DFT results

We ran PET-OMAD-S (machine-learned potential) on Ir3Pt3GeSi2 (P-62m) (remark: without LO-TO splitting) and found that its top zone-centre optical mode is 414 cm^-1.

We ran HSE06+D3(BJ) on TaS2 (R-3m) (uniaxial strain ε = -0.8% along [1-100]) (remark: without LO-TO splitting) and found that its top zone-centre optical mode is 405 cm^-1. In experiments on unstrained TaS2 (2H, P63/mmc), the highest zone-centre phonon is 404 cm⁻¹ (single crystal, 300 K, Raman spectroscopy).

When Li5PO (P4/mmm) is calculated with MACE-MPA-0 (machine-learned potential) (remark: without LO-TO splitting), the top zone-centre optical mode is 543 cm^-1.

We ran PET-OMAD-S (machine-learned potential) on TiMoSi (Fmmm) (remark: without LO-TO splitting) and found that its top zone-centre optical mode is 461 cm^-1.